Computed values

| crystal | space group | case | lab value | method | remark | result |
|---|---|---|---|---|---|---|
| monoclinic Sn$_3$InSe$_6$ | P2$_1$/m | - | - | r²SCAN+rVV10 | - | electrons per atom (filled shells, In 5s) 1.2; band centre from the Fermi level (filled shells, In 5s) -5.43 eV; electrons per atom (filled shells, In 5p) 1.5; electrons per atom (filled shells, Sn 5s) 1.5; band centre from the Fermi level (filled shells, Sn 5s) -7.42 eV; electrons per atom (filled shells, Sn 5p) 2.0 |
| orthorhombic K$_2$O$_2$ | Cmce | - | a = 6.736, b = 7.001, c = 6.479 Å (diffraction, on the paper's own axes) | revPBE+D3 | - | lattice constant a 6.814 Å; lattice constant b 7.006 Å; lattice constant c 6.475 Å |
| orthorhombic Si$_2$N$_2$O | Cmc2$_1$ | boron–phosphorus defect pair ($\mathrm{B_{Si}}$–$\mathrm{P_{Si}}$) | - | r2SCAN meta-GGA | some electrons of B_Si–P_Si(-4) may be the host's own; B_Si–P_Si(-4) may not be converged; the host may rearrange around B_Si–P_Si(-4) | metastable transition level above valence band (-3/-4) 5.84 eV |
| trigonal Zn$_3$P$_2$S$_8$ | P$\bar{3}$m1 | - | - | r2SCAN meta-GGA | - | distance to the next valence band 0.15 eV |
| MgTiAg4 | Cmmm | - | - | HSE12 | - | calculated band gap 0.00 eV |
| Sr2ScSbO6 | P21/c | - | Sr2ScSbO6 (tetragonal): density 5.49 g/cm³ | r²SCAN+rVV10 | - | density 5.63 g/cm³; energy above competing phases -101 meV/atom; cohesive energy 5.84 eV/atom |
| monoclinic Ga$_3$Pt$_2$Sr$_4$ | C2/m | - | - | r2SCAN meta-GGA | - | colour CIELAB (L*) 80; colour CIELAB (a*) 1; colour CIELAB (b*) 10; colour CIELAB (C*) 10 |
| ZrWC | P-62m | - | - | PET-OMat-S (machine-learned potential) | - | elastic constant C44 138.8 GPa; Poisson's ratio (Hill average) 0.313; longitudinal speed of sound in a polycrystal 5.572 km/s; transverse speed of sound in a polycrystal 2.908 km/s; elastic Debye temperature 405.1 K |
| orthorhombic Zn$_3$La$_2$ | Fdd2 | - | - | r2SCAN meta-GGA | - | nearest neighbours (Zn–Zn) 2.61 Å; nearest neighbours (La–Zn) 3.14 Å |
| rhombohedral AlZnPSe | R3m | silicon-for-phosphorus substitution ($\mathrm{Si_{P}}$) | - | r²SCAN, against HSE06's band edges | - | defect's deepest level, from the nearer band edge 0.94 eV; dopant acceptor level above the valence-band top 0.94 eV |
| tetragonal Rh$_4$NiY$_5$ | P4/mmm | - | - | r2SCAN meta-GGA | - | field gradient Vzz (Ni) 0.25 ×10²¹ V/m²; field gradient's asymmetry (Ni) 0.00; quadrupole coupling size (Ni) 0.983 MHz; highest NQR line (Ni) 0.492 MHz |
| hexagonal Sc$_2$AsTe | P6$_3$/mmc | -3% equibiaxial strain in (0001) | - | r²SCAN+D3(BJ)-ATM | - | volume 21.7 Å³ per atom |
| SnS | Cmc21 | - | - | r²SCAN+rVV10 shifted to the HSE06 gap | - | calculated onset above band gap 0.20 eV; onset of direct absorption at 10 per μm 2.19 eV; direct absorption at 589 nm 6.1 per μm; efficiency of an ideal solar cell 0.5 μm thick by direct absorption 25.2 % |
| monoclinic Fe$_2$Ho$_2$Si$_2$C | C2/m | - | - | r2SCAN meta-GGA | - | band centre from the Fermi level (filled shells, C 2p) -3.81 eV |
| amorphous AlLaCaO$_x$ (Al:La:Ca = 60:24:16) | - | - | - | r²SCAN+rVV10 | a learned potential made the glass | density 3.96 g/cm³ |
| orthorhombic VCdNaO$_4$ | Cmcm | (110) slab, outermost layer a half-occupied layer of Cd, subsurface O, from the bulk band edges | - | HSE06 hybrid DFT | - | surface ionization energy 7.16 eV |